Computed values

| Crystal | Symmetry | System | Theory | Result | lab value |
|---|---|---|---|---|---|
| Ni3Si7P10 | Cm | - | PBEsol, quasi-harmonic to first order, at constant pressure, with the electrons' part, if any | C_p at 300 K (PBEsol) 414 J/(mol K) | - |
| KIn2AlF6 | R-3 | - | a learned potential, harmonic, on a structure that the potential relaxed and DFT didn't | MLIP ratio of the top to the bottom of the first phonon gap (1 if gapless) 1.18; vibrational zero-point energy calculated with a machine learning force field 43.8 meV/atom; harmonic lattice entropy at 298 K from ML force field phonons 324 J/(mol K) | - |
| cubic LuPd2Sn intermetallic | Fm-3m | - | DFT-PBEsol | lowest optical phonon frequency at Γ (imaginary shown as negative) 78.54 cm-1; mean coefficient of linear thermal expansion at T = 300 K 15.96 ppm/°C; Grüneisen parameter at 300 K 2.816; heat capacity at 300 K under constant pressure 102.84 J/(mol K); standard entropy at 298.15 K 183.80 J/(mol K) | - |
| cubic LuTl3 intermetallic | Pm-3m | - | DFT-PBEsol | lowest optical phonon frequency at Γ (imaginary shown as negative) 58.77 cm-1; mean coefficient of linear thermal expansion at T = 300 K 21.74 ppm/°C; Grüneisen parameter at 300 K 2.215; heat capacity at 300 K under constant pressure 104.56 J/(mol K); standard entropy at 298.15 K 221.84 J/(mol K) | - |
| tetragonal HfHgBi intermetallic | P4/nmm | - | PET-MAD, harmonic, at constant volume, on a structure that the potential relaxed and DFT didn't | harmonic heat capacity at 298 K by a learned potential 73.8 J/(mol K) | - |
| rock-salt BaS | Fm-3m | - | DFT-PBEsol | mean coefficient of linear thermal expansion at T = 300 K 12.92 ppm/°C; Grüneisen parameter at 300 K 1.438; heat capacity at 300 K under constant pressure 48.86 J/(mol K); standard entropy at 298.15 K 78.82 J/(mol K) | linear thermal expansion coefficient = 12 10⁻⁶/K (cubic, 298 to 1273 K), heat capacity = 49.4 J/(mol K) (298.15 K, evaluated compilation), standard entropy = 78 J/(mol K) (cubic) |
| beta-zirconium monosilicide (ZrSi) | - | - | PBEsol, quasi-harmonic to first order, at constant pressure | C_p at 300 K (PBEsol) 44.4 J/(mol K) | - |
| TiTcRuSb | F-43m | element: Sb | a learned potential, harmonic, at constant volume, on a structure that the potential relaxed and DFT didn't | harmonic heat capacity at 298 K by a learned potential 92.0 J/(mol K) | - |